Simulation summary

1. Li$_2$MnAs in No. 216: PBE largest site-resolved magnetic moment 3.55 Bohr magnetons, volume magnetization μ$_{0M}$ 0.80 T, unsigned degree of spin polarisation at E$_F$ 74 %, energy of the lowest non-ferromagnetic order relative to the ferromagnetic state 55 meV per magnetic atom
2. Ba$_2$Ca$_2$As in No. 12: r2SCAN largest site-resolved magnetic moment 0.14 Bohr magnetons, volume magnetization μ$_{0M}$ 0.05 T, unsigned degree of spin polarisation at E$_F$ 6 %
3. NiRhZnAl in No. 160: r2SCAN largest site-resolved magnetic moment 0.12 Bohr magnetons, volume magnetization μ$_{0M}$ 0.03 T, unsigned degree of spin polarisation at E$_F$ 26 %, energy of the lowest non-ferromagnetic order relative to the ferromagnetic state 1 meV per magnetic atom
4. BaNiTe2 in P4/nmm: r²SCAN+rVV10 largest site-resolved magnetic moment 0.24 Bohr magnetons, volume magnetization μ$_{0M}$ 0.03 T, unsigned degree of spin polarisation at E$_F$ 21 %, energy of the lowest non-ferromagnetic order relative to the ferromagnetic state 4.6 meV per magnetic atom
5. ZnNb2S4 in F-43m: r2SCAN largest site-resolved magnetic moment 0.23 Bohr magnetons, volume magnetization μ$_{0M}$ 0.00 T, unsigned degree of spin polarisation at E$_F$ 0.0 %, energy of the lowest non-ferromagnetic order relative to the ferromagnetic state -9 meV per magnetic atom
6. MnFeRhCl$_6$ in No. 34: r²SCAN+rVV10 largest site-resolved magnetic moment 4.36 Bohr magnetons, volume magnetization μ$_{0M}$ 0.50 T, energy of the lowest non-ferromagnetic order relative to the ferromagnetic state 16.9 meV per magnetic atom
7. TiVO$_3$ in No. 161: r²SCAN+U largest site-resolved magnetic moment 1.96 Bohr magnetons, volume magnetization μ$_{0M}$ 0.00 T, energy of the lowest non-ferromagnetic order relative to the ferromagnetic state -58 meV per magnetic atom
8. 2H-CuFeO$_2$: r2SCAN largest site-resolved magnetic moment 3.86 Bohr magnetons, volume magnetization μ$_{0M}$ 0.00 T, energy of the lowest non-ferromagnetic order relative to the ferromagnetic state -36 meV per magnetic atom; vs observed: CuFeO2 (delafosite, R-3m): ordered moment = 4.4 μB (for Fe); CuFeO2 (delafossite, rhombohedral, R-3m): saturation moment per atom = 1.25 μB (powder, in a saturating field, 8 K, pulsed-field magnetization)